When a sheet of TiSnS4 (P2/m) (2 layers) is calculated with LDA, the energy of cleavage is 0.30 J m⁻².
When NbI2Cl3 (P-1, no. 2) is calculated with r²SCAN+rVV10, at 0 K, by one route, the spontaneous polarization is 0.0 μC/cm².
We ran r2SCAN on AcRu4Sb12 (Im-3) and found that its ρ_calc is 8.48 g/cc, its formation energy with respect to competing phases is -42 meV per atom, its atomisation energy per atom is 3.91 eV/atom and its density of states at the Fermi level is 0.46 per eV per atom.
When a two-dimensional crystal of Mg2H2O3 (P-3m1, no. 164) (1 layer) is calculated with r²SCAN+D3(BJ), the energy of cleavage is 0.59 J m⁻².
When CaZn2Sb2 (P-3m1, no. 164) (at 3 GPa) is calculated with TPSS, the DOS within ~0.2 eV of E_F is 0.035 states/eV per atom.
We ran r²SCAN, from the optical spectrum on SrAuCd (Pnma, no. 62) and found that its ħω_p (Drude) is 4.02 eV.
We ran PBE on V7Cr2B2C7 (Cmmm, no. 65) and found that its bulk modulus B is 300 GPa.
When AuRhO2 (R-3m, no. 166) (temperature: 300) is calculated with Boltzmann equation in PET-MAD (on a structure that the potential relaxed and DFT didn't), the average κ_L at 300 K (MLIP, BTE) is 77.60 W/(m K), the lattice contribution to the thermal conductivity at 300 K, maximum over all directions (Boltzmann transport, machine-learnt potential) is 78.80 W/(m K), the lattice thermal conductivity along the least conductive direction at 300 K (BTE, machine-learned potential) is 75.2 W/(m K), the κ_L anisotropy (max/min) at 300 K from the phonon BTE with an ML potential is 1.05, the mean phonon thermal conductivity κ_ph at 300 K for isotopically pure material (Boltzmann transport, machine-learned force field) is 77.60 W/(m K) and the avg. phonon linewidth/frequency (300 K, BTE, ML potential) is 0.4 %.
We ran mBJ on Mg5Zn2O7 (R-3m, no. 166) and found that its calculated E_g is 5.12 eV.
We ran HSE06 on Li3Br3(ClO2)2 (C2) and found that its calculated min. direct gap is 3.15 eV.
We ran PBEsol on sphalerite (zinc sulphide) (+2% biaxial strain in the (001) plane) (remark: doubtful) and found that its out-of-plane strain ε_⊥ for the (001) orientation is -2.500 %.
When beta-brass (CuZn) (-1% biaxial strain in the (111) plane) is calculated with LDA, the ρλ figure of merit for basal-plane transport is 6.957 10⁻¹⁶ Ω m² and the product of resistivity and electron mean free path along the c direction is 6.998 10⁻¹⁶ Ω m².
When Na3Ni4O8 (P1) is calculated with r²SCAN+U (remark: the magnetic order is undecided), the net magnetic moment μ is 0.00 Bohr magnetons per atom.
When AsTeI (P-3m1, no. 164) is calculated with r²SCAN+rVV10, the enthalpy of formation is -0.12 eV/atom.
We ran PBEsol on LiCa2Pd2 (Immm, no. 71) and found that its room-temperature resistivity is 6.4 uOhm cm.
When gersdorffite-P213 (nickel sulfarsenide) is calculated with r2SCAN, the ρ_calc is 6.02 g/cc, the formation energy with respect to competing phases is -20 meV per atom, the atomisation energy per atom is 3.87 eV/atom and the density of states at the Fermi level is 0.58 per eV per atom. As measured, it has a density of 5.964 g/cm³ (gersdorffite, 299 K, X-ray diffraction).
When AuIn2 (Fm-3m, no. 225) is calculated with PBE, the cell volume per atom is 25.0 Å³ per atom. When it is measured, the volume is 22.91 Å³/atom (diffraction).
When barium plumbate (R3m, no. 160) is calculated with PBEsol, the DOS within ~0.2 eV of E_F is 0.123 states/eV per atom.
We ran r2SCAN on NaScZr2N4 (R-3m, no. 166) and found that its high-frequency dielectric constant is 7.63, its lowest zone-center optical phonon frequency is 83 cm^-1, its maximum zone-center phonon frequency with LO-TO splitting is 677 cm^-1, its lowest polar phonon frequency is 139 cm^-1 and its birefringence Δn at zero frequency is 3.17.
When HfZr2N3 (P-3m1, no. 164) is calculated with r2SCAN, the C33 is 438.1 GPa, the C44 is 190.9 GPa, the Poisson's ratio ν_H in the Hill approximation is 0.249, the polycrystalline longitudinal sound velocity is 7.180 km/s, the polycrystalline shear wave velocity is 4.152 km/s and the θ_D from the mean sound velocity is 601.0 K.
When B1 sodium iodide is calculated with PBEsol, the Hill shear modulus is 9.15 GPa, the Young's modulus (Voigt–Reuss–Hill average) is 23.31 GPa, the C11 is 36.19 GPa, the C12 is 7.59 GPa, the C44 is 6.74 GPa and the Poisson's ratio ν_H in the Hill approximation is 0.273. Measurements on NaI (Fm-3m) find a shear modulus of 8.4 GPa, a Young's modulus of 21.85 GPa (NaCl structure, polycrystal, 298 K, Voigt-Reuss-Hill average of single-crystal constants, from single-crystal elastic constants), a C11 of 30.3 GPa (295 K), a C12 of 9.12 GPa (single crystal, 300 K), a C44 of 7.2 GPa (single crystal) and a Poisson's ratio of 0.27 (polycrystal, 298 K).
We ran PBE on SmZn3 (R-3m, no. 166) and found that its enthalpy of formation is -0.32 eV/atom.
We ran r2SCAN on rhodium sesquioxide (Fddd, no. 70) and found that its cell volume per atom is 11.7 Å³ per atom.
We ran r2SCAN on SrAu2Sn2 (P4/nmm) and found that its net magnetic moment μ is 0.00 Bohr magnetons per atom.